Simulation summary

We ran Stillinger-Weber (force field) on Cd7Se6Te [R3m] and found that its bulk modulus is 51 GPa. When RuNiSn4 [R-3m] is calculated with PET-OMat-S (machine-learned potential), the bulk modulus is 83 GPa. When monoclinic PbSe3 [#11] is calculated with r2SCAN+rVV10, the bulk modulus is 20 GPa. We ran r²SCAN on epsilon-cobalt monosilicide and found that its bulk modulus is 249 GPa. In the lab, it shows a bulk modulus of 207 GPa. We ran r²SCAN on orthorhombic Zn3Au5 [#65] and found that its bulk modulus is 137 GPa. We ran r²SCAN on orthorhombic Cu2Ca3Si3 [#63] and found that its bulk modulus is 60 GPa. We ran r²SCAN on monoclinic Sn4Ni2Sr3 [#12] and found that its bulk modulus is 50 GPa. We ran r²SCAN on cubic ZnNiCoNb [#216] and found that its bulk modulus is 190 GPa. We ran PET-OMat-S (machine-learned potential) on tetragonal GaNi4Pt4 [#139] and found that its bulk modulus is 208 GPa. When tetragonal Ti2Ca2BaH14 [#139] is calculated with r²SCAN, the bulk modulus is 59 GPa. We ran r²SCAN on orthorhombic Ba2GeS3F2 [#62] and found that its bulk modulus is 46 GPa. When MoRuAl [I4mm] is calculated with PET-MAD-S 1.6 (machine-learned potential), the bulk modulus is 184 GPa.